Calculated properties

formula; space group; method; volume per atom [Å^3/atom]; measured
PdAs2; Pa-3; r²SCAN; 18.3; volume 17.87 Å³/atom (diffraction)
Ga7ZnLa2; P-4m2, tetragonal; r²SCAN; 20.1; -